Simulation summary

## bismuth(0001) bonded to Sn-ended calcium stannate (010)
r²SCAN+rVV10 with HSE06 band edges results
electron barrier height: 1.53 eV

## SrAu4Al8Si (I4/mmm)
r2SCAN results
Drude plasma energy ħΩ_p: 4.30 eV
r.m.s. Fermi speed: 8.05 ×10⁵ m/s
resistivity–mean free path product (ρλ): 22.9 ×10⁻¹⁶ Ω m²
minimum plasma frequency: 2.73 eV
maximum plasma frequency: 4.90 eV
figure of merit ρλ along the optimal transport axis: 17.7 ×10⁻¹⁶ Ω m²

## BaMg4Sn8 (I4/mmm)
r2SCAN results
mean atomic volume: 26.7 Å³/atom

## Fe2B2O5 (P-1)
r²SCAN+U and HSE06 results
static dielectric constant: 8.7

## HfGe2 (Cmcm)
r2SCAN results
mean atomic volume: 17.8 Å³/atom
measured: volume = 18.03 Å³/atom (diffraction)

## LaBi5O9 (Cm)
r²SCAN+rVV10 results
La 5d orbital occupancy per atom: 1.1
VBM-referenced center of mass of the occupied La 5d partial DOS: -3.20 eV
La 4f orbital occupancy per atom: 0.2
VBM-referenced center of mass of the occupied La 4f partial DOS: -2.07 eV
Bi 6s orbital occupancy per atom: 1.7
VBM-referenced center of mass of the occupied Bi 6s partial DOS: -8.71 eV

## Tl2InMoF6 (Pmmn)
HSE06 results
highest Mo on-site moment magnitude within atom-centered spheres: 1.71 μ_B

## SbInSe2 (R-3m)
PBEsol results
remark: without LO-TO splitting
highest optical phonon frequency at Γ: 143 cm⁻¹